alpha-Y: calculated and measured properties

### Lattice constant a
| source | value | notes |
|---|---|---|
| GGA-PBEsol | 3.597 Å | calculated |
| r²SCAN | 3.685 Å | calculated |
| B3LYP | 3.671 Å | calculated |
| rev-vdW-DF2 | 3.619 Å | calculated |
| GGA-PBE | 3.653 Å | calculated |
| HSE06+D3 | 3.58 Å | calculated |
| r²SCANh | 3.646 Å | calculated |
| revTPSS | 3.634 Å | calculated |
| PBE0 | 3.652 Å | calculated |
| LDA | 3.541 Å | calculated |
| HSE06 | 3.65 Å | calculated |
| r²SCAN0 | 3.645 Å | calculated |
| revPBE+D3 | 3.598 Å | calculated |
| r²SCAN+rVV10 | 3.626 Å | calculated |
| expt. | 3.651 Å | α, hcp, 298 K, X-ray powder diffraction |
| expt. | 3.648 Å | α, powder, minor phase in V-Ti-Cr-Fe alloy, XRD Rietveld refinement |

### C44
| source | value | notes |
|---|---|---|
| PET-MAD-S 1.6 (machine-learned potential) | 21.92 GPa | calculated |
| HSEsol | 30.6 GPa | calculated |
| HSE06 | 30.3 GPa | calculated |
| HSE06+D3 | 30.1 GPa | calculated |
| GGA-PBE | 24.62 GPa | calculated |
| optB86b-vdW | 25.7 GPa | calculated |
| vdW-DF2 | 23.3 GPa | calculated |
| vdW-DF-cx | 26.5 GPa | calculated |
| r²SCAN | 23.46 GPa | calculated |
| LDA | 25 GPa | calculated |
| SCAN | 25.7 GPa | calculated |
| GGA-PBEsol | 25.99 GPa | calculated |
| rVV10 | 25.1 GPa | calculated |
| PBE0 | 32.2 GPa | calculated |
| expt. | 24.31 GPa | - |
| expt. | 25.3 GPa | hexagonal, single crystal, 200 K |

### Cohesive energy
| source | value | notes |
|---|---|---|
| r²SCAN | 4.12 eV/atom | calculated |
| r²SCAN+rVV10 | 4.34 eV/atom | calculated |
| GGA-PBE | 4.19 eV/atom | calculated |
| expt. | 423 kJ/mol, or 4.38 eV per atom | enthalpy of atomization |
| expt. | 4.4 eV per atom | - |
| expt. | 98 kcal/mol, or 4.25 eV per atom | 300 K, heat of atomization |

### Grüneisen parameter at 300 K
| source | value | notes |
|---|---|---|
| GGA-PBEsol | 0.666 | calculated |
| PET-OMAD-S (machine-learned potential) | 0.551 | calculated |
| expt. | 1 | - |
| expt. | 0.89 | - |

### C33
| source | value | notes |
|---|---|---|
| vdW-DF2 | 80 GPa | calculated |
| MS2 | 82.4 GPa | calculated |
| PET-OMAD-S (machine-learned potential) | 64.74 GPa | calculated |
| MEAM (force field) | 75.38 GPa | calculated |
| GGA-PBE | 80.14 GPa | calculated |
| LDA | 88.9 GPa | calculated |
| revPBE+D3 | 85.5 GPa | calculated |
| r²SCAN | 75.78 GPa | calculated |
| HSE06 | 91 GPa | calculated |
| r²SCANh | 96 GPa | calculated |
| PBE0 | 102 GPa | calculated |
| GGA-PBEsol | 83.74 GPa | calculated |
| B3LYP | 67.3 GPa | calculated |
| HSEsol | 85.3 GPa | calculated |
| expt. | 76.9 GPa | 295 K, measured values compiled by Hearmon |
| expt. | 77 GPa | - |
| expt. | 78.4 GPa | hexagonal, single crystal, 200 K |
| expt. | 76.6 GPa | hcp, single crystal, 350 K |

### Shear modulus
| source | value | notes |
|---|---|---|
| HSE06 | 31.1 GPa | calculated |
| revPBE+D3 | 27.6 GPa | calculated |
| LDA | 25.4 GPa | calculated |
| PBE0 | 33.3 GPa | calculated |
| GGA-PBEsol | 26.77 GPa | calculated |
| revPBE | 25.7 GPa | calculated |
| r²SCAN | 28 GPa | calculated |
| revTPSS | 28 GPa | calculated |
| GGA-PBE | 25.67 GPa | calculated |
| HSE06+D3 | 32.1 GPa | calculated |
| HSEsol | 30.8 GPa | calculated |
| BLYP | 23.9 GPa | calculated |
| B3LYP | 26.1 GPa | calculated |
| MACE-MPA-0 (machine-learned potential) | 23.68 GPa | calculated |
| expt. | 25.5 GPa | α |
| expt. | 25.8 GPa | hcp |
| expt. | 25.6 GPa | 298 K |